Computed values

We ran linear response in PBEsol on Nb2CP MAX phase and found that its λe-ph is 0.39.

We ran linear response in PBEsol on Mg3PbO [Pm-3m] and found that its λe-ph is 0.21.

We ran linear response in PBEsol on Sc2Tl2C [P-3m1] and found that its λe-ph is 0.29.

When MnP-type WP is calculated with linear response in PBEsol, the λe-ph is 0.44. Experiment gives it an electron–phonon coupling constant of 0.453 (single crystal, by McMillan's formula, McMillan formula).

We ran linear response in PBEsol on Ti2Ag [I4/mmm] and found that its λe-ph is 0.35.

When CuBe [Cmcm] is calculated with linear response in PBEsol, the λe-ph is 0.32.

We ran linear response in r²SCAN on Th2Re3Al [P63/mmc] and found that its λe-ph is 0.67.

We ran linear response in PBEsol on CaLaTl2 [Fm-3m] and found that its λe-ph is 0.71.